Computed values

We ran HSE06 on interstitial Al in rhombohedral Al4C3 [R-3m] (remark: further charges may be stable) and found that its (+2/+3) triple donor level above the valence band is 1.02 eV, its (+2/+3) triple donor level below the conduction band is 1.14 eV, its (+1/+2) double donor level above the valence band is 1.49 eV, its (+1/+2) double donor level below the conduction band is 0.67 eV, its (0/+1) donor level above the valence band is 2.14 eV and its (0/+1) donor level below the conduction band is 0.02 eV.
We ran r2SCAN+U on a neutral missing oxygen atom in Magnéli phase Ti₈O₁₅ (site 2i at 0.43 0.65 0.52, O-rich) and found that its change in net magnetic moment is 2 Bohr magnetons.
When Cl2 Hg1 O2 Pb2 [C2/m, no. 12] is calculated with r2SCAN+rVV10, the shear modulus G is 15.0 GPa, the Young's modulus E is 40.0 GPa, the Poisson's coefficient ν is 0.34, the density is 7.92 g/cm^3, the bulk modulus is 39.5 GPa and the universal anisotropy factor A_U is 0.99.
When Ca2 Cr1 O7 P1 [Cm, no. 8] is calculated with r2SCAN+U and HSE06, the maximum e_33 over all directions is 0.55 C/m², the maximum longitudinal piezoelectric coefficient d_33* is 14.6 pC/N, the maximum shear piezoelectric coefficient d is 40.6 pC/N, the magnitude of the hydrostatic piezoelectric coefficient d_h is 1.9 pC/N, the longitudinal g_max is 140 mV m/N and the (k_t²)_max is 2.4 %.
We ran r2SCAN on Be3 Sc4 Si5 [P-6m2, no. 187] and found that its average volume per atom is 15.4 Å^3/atom.
We ran HSE06 on Ga2 I8 Na1 [C2/m, no. 12] and found that its calculated energy gap for one spin direction is 2.82 eV.
We ran r2SCAN+rVV10 on C₁₂H₂₄B₂F₈GdNa₅O₂₁ [R32, no. 155] and found that its ΔE_f is -1.43 eV/atom.
We ran r2SCAN on La1 Ni2 Sn2 [I4/mmm, no. 139] and found that its NN Ni–Sn separation is 2.51 Å and its NN La–Ni separation is 3.43 Å.
When mcbirneyite (Cu₃V₂O₈) is calculated with r2SCAN, the calculated hydrostatic deformation potential of the lowest direct gap (dE/d ln V) is 2.06 eV, the volume scaling exponent of the magnetic moment is 0.11 and the bulk modulus is 48.0 GPa. In the lab, it shows a bulk modulus of 52 GPa (high-pressure synchrotron X-ray diffraction).
We ran r2SCAN on Mg3 Pd3 Zn2 [Immm, no. 71] and found that its unscreened Drude plasma frequency ħω_p is 6.06 eV, its smallest eigenvalue of the unscreened plasma frequency tensor is 4.79 eV, its localized surface plasmon resonance quality factor −ε_1/ε_2 at 633 nm is 1.4, its solar-weighted absorptance of an optically thick sample is 26 %, its light transmittance τ_v of a 10 nm layer is 37 % and its average interband ε₂ between 800 and 2500 nm is 44.
When the sulfur self-interstitial in As1 Cu3 S4 [Pmn2₁, no. 31] (in the growth that favours it most) is calculated with r2SCAN with HSE06 band edges (remark: further charges may be stable), the formation energy (charge 0, Fermi level at VBM) is 2.11 eV and the formation energy (charge -1, Fermi level at VBM) is 3.36 eV.
We ran r2SCAN + spin-orbit coupling on Ga2CrTe4 [P-3m1] and found that its m_orb(Cr) for M ∥ c is 0.044 Bohr magnetons and its m_orb(Cr) for M ∥ a is -0.001 Bohr magnetons.
When Co1 Pd1 Zr4 [P4/mcc, no. 124] is calculated with r2SCAN, the intensity reflection coefficient at 450 nm is 53 %, the intensity reflection coefficient at 550 nm is 58 %, the intensity reflection coefficient at 633 nm is 62 % and the intensity reflection coefficient at 650 nm is 63 %.
When interstitial gold in Al1 N1 is calculated with r2SCAN with HSE06 band edges (remark: further charges may be stable), the FWHM at 300 K of the luminescence from hole capture by a centre of charge -1 is 0.61 eV.
We ran HSE06 + spin-orbit coupling on negative charge carriers (e⁻) in Hf1 Ru2 Si1 [Fm-3m, no. 225] and found that its peak τ-scaled power factor σS²/τ at 300 K is 45 ×10¹⁰ W/(m K² s), its peak τ-scaled power factor σS²/τ at 600 K is 87 ×10¹⁰ W/(m K² s) and its peak τ-scaled power factor σS²/τ at 900 K is 120 ×10¹⁰ W/(m K² s).
We ran r2SCAN on LiCmTi₂O₆ [Pmc2₁, no. 26] and found that its separation of the two highest valence bands in the VBM spin channel is 0.09 eV.